Simulation summary

In experiments on AgGa0.5In0.5Te2 (alloy, I-42d), the band gap is 1.14 eV (film, optical absorption). We ran DFT-HSE06 on tetragonal Ag₂InGaTe₄ (No. 82) and found that its calculated smallest direct band-gap energy Eg,dir is 1.13 eV, its calculated band gap with SOC is 0.90 eV and its calculated SOC-corrected minimum direct gap is 0.90 eV.

When Fe13O15 (P-1) is calculated with DFT-HSE06, the calculated smallest direct band-gap energy Eg,dir is 1.99 eV.

Experiment gives MgTe (F-43m) a band gap of 3.6 eV. Experiment gives MgTe (wurtzite, P63mc) a density of 3.85 g/cm³. We ran HSE06+D3 on cubic MgTe (No. 216) and found that its calculated smallest direct band-gap energy Eg,dir is 3.52 eV, its density is 3.93 g cm⁻³ and its ΔE vs. competing phases is 68 meV per atom.

We ran DFT-HSE06 on orthorhombic KCaBr₃ (No. 62) and found that its calculated smallest direct band-gap energy Eg,dir is 5.98 eV, its calculated band gap with SOC is 5.81 eV and its calculated SOC-corrected minimum direct gap is 5.81 eV.